{"formula": "RbMgAlCl6", "sg": "P-31c", "xc": "r2SCAN+rVV10", "V/N [Å³/atom]": 27.4}
{"formula": "orthorhombic PtSi", "xc": "r2SCAN+rVV10", "ΔH_f [eV per atom]": -0.69, "measured": "formation enthalpy -120 kJ/mol (298.15 K)"}
{"formula": "B2 CoSi", "xc": "r²SCAN", "V/N [Å³/atom]": 10.6}
{"formula": "monoclinic La₄Ni₂Sn₅", "sg": "C2/m, monoclinic", "xc": "r²SCAN", "optical reflectivity R at 450 nm [%]": 46, "optical reflectivity R at 550 nm [%]": 47, "optical reflectivity R at 633 nm [%]": 51, "optical reflectivity R at 650 nm [%]": 51}
{"formula": "tetragonal La₂IrPd₃Sn₄", "sg": "P4̄m2, tetragonal", "xc": "r²SCAN", "λ at the reflectance dip [nm]": 440, "R at the reflectance dip [%]": 36}
{"formula": "PdNiAgIn2", "sg": "P3m1", "case": "at 12 GPa", "xc": "LAK", "average DOS within approximately ±0.2 eV of the Fermi level [states/eV per atom]": 0.502}
{"formula": "cubic Rb₄Cd₃SnBr₁₂", "sg": "Im3̄m, cubic", "xc": "r2SCAN+rVV10", "nearest-neighbour Cd–Br distance [Å]": 2.69, "nearest-neighbour Sn–Br distance [Å]": 2.84, "nearest-neighbour Rb–Br distance [Å]": 3.91}
{"formula": "monoclinic Mo₅Ni₂", "sg": "C2/m, monoclinic", "xc": "r²SCAN", "shortest Mo–X distance (X in the first shell) [Å]": 2.587, "longest Mo–neighbour distance in the first coordination sphere [Å]": 2.967}